1. RbKGa3 (space group I4/mmm): r2SCAN zz component of the Rb electric-field-gradient tensor in its principal axis system 2.20 ×10²¹ V/m², electric field gradient asymmetry η at the rubidium nucleus 0.00, magnitude of CQ(Rb) 7.11 MHz, highest Rb NQR frequency 3.55 MHz, zz component of the K electric-field-gradient tensor in its principal axis system 0.125 ×10²¹ V/m², electric field gradient asymmetry η at the potassium nucleus 0.00
2. Fe2Se3S (space group Pm, No. 6), (110) facet, top layer 2 Se, then 2 Fe, from the bulk band edges: r2SCAN surface electron affinity 4.15 eV
3. TlPbBr3 (space group Cmcm): HSEsol calculated minimum vertical gap between the valence and conduction bands 3.18 eV, calculated SOC-corrected band gap 2.50 eV, crystal density 6.39 g/cm³, E_hull (compound itself excluded from the hull) 8 meV/atom
4. Be4Na4AsP3 (space group I4mm, No. 107), external pressure of 3 GPa: PBEsol minimum optical phonon frequency ω_min at the Γ point (imaginary modes negative) 139.2 1/cm, mean electronic dielectric constant ε∞ 7.691, orientationally averaged refractive index in the long-wavelength limit 2.773
5. dicobalt arsenide (Co2As) (space group P-62m, No. 189): r2SCAN B0 167 GPa
6. BeO (10-10) [P6_3mc]/BiVO4 (11-1) [C2/c] interface: r2SCAN+rVV10 W_sep 0.617 J m-2, closest atomic contact across the interface 1.68 Å, interface dipole potential step ΔV 0.895 eV
7. Pd8MnTa2 (space group C2/m, No. 12): r2SCAN zz component of the Ta electric-field-gradient tensor in its principal axis system -2.16 ×10²¹ V/m², electric field gradient asymmetry η at the tantalum nucleus 0.72, magnitude of CQ(Ta) 166 MHz, highest Ta NQR frequency 33.5 MHz, zz component of the Mn electric-field-gradient tensor in its principal axis system -1.96 ×10²¹ V/m², electric field gradient asymmetry η at the manganese nucleus 0.43
8. LaIrAl5 (space group P4/mmm): r2SCAN energy width ΔE of the hyperbolic window 0.00 eV, mean imaginary part of the interband dielectric function from 800 to 2500 nm 26
9. pyrite-type osmium disulfide: r2SCAN+D4 V/N 14.8 Å^3/atom; vs experimental value: volume 14.79 Å³/atom (diffraction)
10. Zr10Si7 (space group P-31m), (0001) surface, ending in 2 Zr over Zr3Si3 and, on the other side, ending in Zr3Si3 over Zr2Si: r2SCAN surface energy γ̄ (mean of top and bottom surfaces) 1.75 J m-2, mean tensile surface stress averaged over in-plane directions 1.1 N/m
11. Y6GaAs2 (space group P-62m): r2SCAN+rVV10 saturation magnetization 0.31 T, degree of spin polarisation at the Fermi energy -58 %
12. MgBiO3 (space group R3, No. 146): r2SCAN energy separation ΔE to the next valence band 1.34 eV
13. PbZr3C (space group Cmcm, No. 63): LDA calculated band gap 0.00 eV
14. Na4Cu6O5 (space group P31c): r2SCAN+U magnetization M 0.00 Bohr magnetons per atom
15. Au2RhY (space group I-4m2, No. 119), (100) facet, film thickness 12.5 Å: TM DOS near EF (about ±0.2 eV) 0.434 states/eV per atom
16. Zn8AuPd3 (space group C2/m, No. 12): r2SCAN dip position in the reflection spectrum 400 nm, R_min at the reflectivity dip 44 %